Calculated properties

r2SCAN+rVV10 predicts that monoclinic Ir(SO4)2 in C2/m has an energy above the hull (EAH) of 20 meV/atom, a cohesive energy of the solid of 4.42 eV atom⁻¹, a crystal density of 4.54 g/cm3, a DFT+SOC formation energy of -1.107 eV atom⁻¹ and a cohesion energy calculated with SO coupling of 4.36 eV atom⁻¹. r2SCAN+U+rVV10 gives trigonal TlCr2Br6 in P-31m a net magnetization of 0.30 T and a spin polarization at E_F of 100 %. SevenNet-0 (machine-learned potential) predicts that monoclinic BaCaNi in P21/m (remark: doubtful: it relaxed to a cell whose proportions differ from the given one's by over 8%) has a lowest zone-center optical phonon frequency (negative if imaginary) of -68.71 cm^-1. r2SCAN meta-GGA predicts that a-W58Ni28Si14 (remark: a learned potential made the glass; this method failed its lab check) has a combined electronic and vibrational thermal conductivity at 100 K of 1.89 W/(m K), a combined electronic and vibrational thermal conductivity at 150 K of 2.70 W/(m K), a combined electronic and vibrational thermal conductivity at 200 K of 3.48 W/(m K), a combined electronic and vibrational thermal conductivity at 250 K of 4.25 W/(m K), a combined electronic and vibrational thermal conductivity at 400 K of 6.56 W/(m K) and a combined electronic and vibrational thermal conductivity at 500 K of 8.12 W/(m K). HSE06 hybrid DFT predicts that a random alloy of Hf0.741Ti0.259Se2 in P-3m1 has a theoretical band gap including spin-orbit coupling of 0.66 eV and a theoretical minimum direct band gap over the sampled k-points of 2.19 eV. r2SCAN meta-GGA predicts that orthorhombic Mg2Cu4Ga3 in Cmce has a real part of the relative permittivity at 633 nm of -15 and an absorptive part ε_2 of the complex permittivity for 633 nm light of 18. r2SCAN+rVV10 and r2SCAN predicts that hexagonal Cs3In2Br9 in P63/mmc has a wavenumber ν̃ of the most intense IR line of 207 cm^-1, an IR intensity of the most intense mode of 392 km/mol, a total infrared absorption intensity of 994 km/mol and a frequency of the highest polar LO mode of 223 cm^-1. WC predicts that rhombohedral ordered ZnS0.75Te0.25 in R3m (at 4 GPa) has a theoretical bandgap energy of 0.4 eV. r2SCAN meta-GGA gives alpha-cristobalite germania (at 600 K) a median mean free path of heat carriers of 4.8 nm, a v_median of heat-carrying phonons of 2.8 km s⁻¹ and a κ-weighted median phonon relaxation time of 1.9 ps. r2SCAN meta-GGA gives orthorhombic BaPd in Cmcm an α_V/3 at 300 K of 17.0 10⁻⁶/K, a coefficient of thermal expansion at 300 K in the full quasiharmonic approximation of 18.8 10⁻⁶/K, an electronic contribution to the CTE of 0.1 10⁻⁶/K, a mode-averaged Grüneisen parameter ⟨γ⟩ at T = 300 K of 1.24, an isochoric temperature derivative of pressure at 300 K of 1.7 MPa/K and a zero-point volume expansion of 0.27 % of volume. r2SCAN+rVV10 gives C2/c MgGeO3(110) deposited on R-3m RbLaSe2(0001) a work of separation of 0.32 J m-2, a shortest nearest-neighbor distance across the interface of 2.80 Å and a dipole potential step across the interface of 1.52 eV. HSE06 hybrid DFT gives zinc-blende manganese(II) sulfide a theoretical min. direct gap of 3.39 eV. r2SCAN meta-GGA gives monoclinic Ag4ZnPd3O8 in C2/m a theoretical bandgap energy of 0.0 eV. r2SCAN+rVV10 predicts that monoclinic Na2Mn2VTe6 in C2/m has a magnitude of the Mn spin magnetic moment with spin-orbit coupling of 3.89 μ_B, a magnitude of the V spin magnetic moment with spin-orbit coupling of 2.17 μ_B, a magnitude of the Te spin magnetic moment with spin-orbit coupling of 0.15 μ_B and a total spin mag. moment incl. SO coupling of 9.19 μB per formula unit. HSE06 hybrid DFT predicts that ZrGeO4 in P4/nbm has a volume per atom of 10 Å³ per atom. Measurements on ZrGeO4 (I41/a) find a volume of 10.41 Å³/atom (diffraction). r2SCAN with HSE06 band edges predicts that a missing Be atom in tetragonal Cd4BeS5 in I-4 (in the growth that favours it most) (remark: further charges may be stable) has a defect formation energy at mid-gap of 2.09 eV. r2SCAN+rVV10 shifted to the HSE06 gap gives triclinic C18H18N2O8 in P-1 an index of refraction at 589 nm along a principal axis tilted 24° from b of 1.54, a refractive index (589 nm, nearly ⊥ ab plane) of 1.83 and a refractive index n at 37° from [100] (λ = 589 nm) of 1.88. Boltzmann transport at a constant relaxation time (r2SCAN's bands fitted to HSE06's, with spin-orbit coupling) gives tetragonal ZnGa2SiN4 in I-4 (temperature: 600, bands: hse06, doping: 21) a maximum p-type power factor at 600 K (τ = 10 fs) of 61.7 μW/(cm K²), a p-type PF_max (best axis, 600 K, τ = 10 fs) of 74.6 μW/(cm K²) and a p-type power factor anisotropy at 600 K (best-axis peak over worst-axis value at the same doping) of 2.0. r2SCAN shifted to the HSE06 gap gives tetragonal PrBi2O4I in P4/mmm an ordinary index n_o at 589 nm (E ⊥ c) of 2.67 and a refractive index along the c axis at 589 nm of 2.46. r2SCAN+D4 gives α-germanium monoselenide in Pnma a magnetization M of 0.0 μ_B/atom. r2SCAN+rVV10 predicts that triclinic C10H4CuN5O2 in P-1 has a magnetization M of 0.0 μ_B/atom. r2SCAN meta-GGA predicts that orthorhombic YOsB2 in Pnma has an elastic tensor component C11 of 372 GPa, an elastic tensor component C12 of 86.7 GPa, an elastic tensor component C13 of 137 GPa, an elastic tensor component C22 of 431 GPa, an elastic tensor component C23 of 155 GPa and an elastic tensor component C33 of 380 GPa. r2SCAN+rVV10 gives Ag(111)/monoclinic tungsten trioxide-type WO3(−101) (remark: this method failed a lab check: a work of adhesion's change between two substrates) a work of separation of 0.660 J m-2, an adhesion energy W_ad (capped at twice the metal's surface energy) of 0.658 J m-2 and a contact angle (CA) of 118 deg. r2SCAN meta-GGA predicts that trigonal NaInHfF6 in P312 has a CBM effective mass of 0.73 mₑ.